First-principles data

formula  space group  case  experiment  method  remark  result
SnAg3  Pm-3m  -  -  r²SCAN+D3(BJ)  -  DOS near EF (about ±0.2 eV) 0.280 states/eV per atom
InPd2Au  P3m1  -  -  rVV10  -  DOS near EF (about ±0.2 eV) 0.564 states/eV per atom; average Fermi velocity 5.079 10⁵ m/s
AuLi2Ge  F-43m  -  -  GGA-PBEsol  -  DOS near EF (about ±0.2 eV) 0.255 states/eV per atom; average Fermi velocity 9.859 10⁵ m/s; Voigt–Reuss–Hill shear modulus 35.79 GPa; E_VRH 92.12 GPa; C11 90.26 GPa; C12 62.85 GPa
Mo2AlN  P63/mmc  -  -  r²SCAN  -  DOS near EF (about ±0.2 eV) 0.652 states/eV per atom
MoZr2N  P63/mmc  -  -  TPSS  -  DOS near EF (about ±0.2 eV) 1.051 states/eV per atom
rock-salt ZrN  Fm-3m  -  ZrN (Fm-3m): plasma energy 7.35 eV (film, 295 K, Drude-Lorentz fit to published optical spectra)  r²SCAN  -  DOS near EF (about ±0.2 eV) 0.324 states/eV per atom; average Fermi velocity 10.46 10⁵ m/s; unscreened plasma energy averaged over polarisation directions 8.913 eV; directionally averaged resistivity–mean free path product 6.665 10⁻¹⁶ Ω m²
AgTi2  I4/mmm  -  -  r²SCAN  -  DOS near EF (about ±0.2 eV) 0.587 states/eV per atom; average Fermi velocity 3.716 10⁵ m/s; unscreened plasma energy averaged over polarisation directions 3.955 eV; ωp (basal plane) 3.672 eV; ωp ∥ c 4.467 eV; directionally averaged resistivity–mean free path product 14.80 10⁻¹⁶ Ω m²
CSi7  P-4m2  -  -  GGA-PBEsol  -  DOS near EF (about ±0.2 eV) 0.057 states/eV per atom
NbSnSe2Te2  -  sheet, +2.4% biaxial strain in its plane  -  MS2  -  DOS near EF (about ±0.2 eV) 0.423 states/eV per atom
purple gold (Al2Au)  -  (110) plane strained biaxially by +0.8%  -  PBE+SOC  -  DOS near EF (about ±0.2 eV) 0.287 states/eV per atom; average Fermi velocity 10.26 10⁵ m/s
Al2WTi3C2  P3m1  -  -  WC  -  DOS near EF (about ±0.2 eV) 0.356 states/eV per atom
B2 AlCo  Pm-3m  -  Young's modulus 294 GPa (B2)  LDA  -  DOS near EF (about ±0.2 eV) 0.483 states/eV per atom; average Fermi velocity 3.181 10⁵ m/s; Voigt–Reuss–Hill shear modulus 123.3 GPa; E_VRH 308.7 GPa; C11 321.8 GPa; C12 150.2 GPa
AuCu3-type Ga3Sc  -  -  -  GGA-PBEsol  -  DOS near EF (about ±0.2 eV) 0.434 states/eV per atom; Voigt–Reuss–Hill shear modulus 43.87 GPa; E_VRH 111.9 GPa; C11 146.7 GPa; C12 51.19 GPa; C44 41.46 GPa
Ir3Si  Pm-3m  -  -  revPBE  -  DOS near EF (about ±0.2 eV) 0.933 states/eV per atom; average Fermi velocity 2.956 10⁵ m/s
AlB2-type MgB2  P6/mmm  uniaxial strain ∥ [11-20]: -1.5%, transverse dimensions constant  unstrained MgB2 (P6/mmm): plasma energy 6.3 eV (in the basal plane, 295 K, ellipsometry and reflectivity)  r²SCAN  -  DOS near EF (about ±0.2 eV) 0.213 states/eV per atom; average Fermi velocity 8.870 10⁵ m/s; unscreened plasma energy averaged over polarisation directions 7.141 eV; directionally averaged resistivity–mean free path product 9.189 10⁻¹⁶ Ω m²; E_strain 2.961 meV atom⁻¹; uniaxial stress (+ tensile, − compressive) -6.875 GPa
L12 SnPt3  Pm-3m  -  -  GGA-PBEsol  -  DOS near EF (about ±0.2 eV) 0.296 states/eV per atom; average Fermi velocity 3.161 10⁵ m/s; Voigt–Reuss–Hill shear modulus 69.58 GPa; E_VRH 189.8 GPa; C11 308.0 GPa; C12 193.9 GPa
ZrHf3N4  Pm-3m  -  -  LDA  -  DOS near EF (about ±0.2 eV) 0.311 states/eV per atom
face-centered cubic Au (111)  -  21.2-Å-thick slab  -  GGA-PBEsol  -  DOS near EF (about ±0.2 eV) 0.299 states/eV per atom
CuMo3  Pm-3m  -  -  LDA  -  DOS near EF (about ±0.2 eV) 0.571 states/eV per atom; average Fermi velocity 6.304 10⁵ m/s
shandite-type Sn2Ni3S2  -  -  -  PW91  -  DOS near EF (about ±0.2 eV) 0.498 states/eV per atom
GeOSe  P4/nmm  on the lattice of ZrOSe  -  GGA-PBE  -  DOS near EF (about ±0.2 eV) 0.482 states/eV per atom; C11 89.64 GPa; C12 89.87 GPa; C13 124.7 GPa; C33 88.94 GPa; C44 -45.45 GPa
NbWSi4  Cmmm  -  -  r²SCAN  -  DOS near EF (about ±0.2 eV) 0.239 states/eV per atom; Voigt–Reuss–Hill shear modulus 173.5 GPa; E_VRH 406.4 GPa; unscreened plasma energy averaged over polarisation directions 4.304 eV; directionally averaged resistivity–mean free path product 17.63 10⁻¹⁶ Ω m²; Hill-averaged Poisson ratio 0.171
Nb4GeC3  P-43m  -  -  r²SCAN  -  DOS near EF (about ±0.2 eV) 0.417 states/eV per atom; Voigt–Reuss–Hill shear modulus 14.42 GPa; E_VRH 42.06 GPa; C11 232.2 GPa; C12 134.2 GPa; C44 4.26 GPa
hcp Mg  P63/mmc  -  -  WC  -  DOS near EF (about ±0.2 eV) 0.418 states/eV per atom; unscreened plasma energy averaged over polarisation directions 7.722 eV; ωp (basal plane) 7.473 eV; ωp ∥ c 8.199 eV; directionally averaged resistivity–mean free path product 9.620 10⁻¹⁶ Ω m²; resistivity–mean free path product in the basal plane 10.02 10⁻¹⁶ Ω m²
Ni2CaP2  I4/mmm  -  -  MS2  -  DOS near EF (about ±0.2 eV) 0.413 states/eV per atom
Al6Cu2Ir  P2/m  -  -  GGA-PBEsol  -  DOS near EF (about ±0.2 eV) 0.332 states/eV per atom
famatinite Cu3SbS4  I-42m  P = 4 GPa  -  GGA-PBEsol  -  DOS near EF (about ±0.2 eV) 0.214 states/eV per atom
InAgAu2  P3m1  -  -  WC  doubtful  DOS near EF (about ±0.2 eV) 0.243 states/eV per atom
Au2Cs  P6/mmm  -  -  RPBE  -  DOS near EF (about ±0.2 eV) 0.202 states/eV per atom
Nb2ZrTiN4  P4mm  -  -  r²SCAN  -  DOS near EF (about ±0.2 eV) 0.418 states/eV per atom
Al3NiPtIr  P4mm  -  -  LDA  -  DOS near EF (about ±0.2 eV) 0.310 states/eV per atom
W2GeSi3  Amm2  uniaxial strain ∥ [100]: +2%, transverse dimensions constant  -  GGA-PBEsol  doubtful: the k-mesh, or the interpolation on it, may be too coarse  DOS near EF (about ±0.2 eV) 0.127 states/eV per atom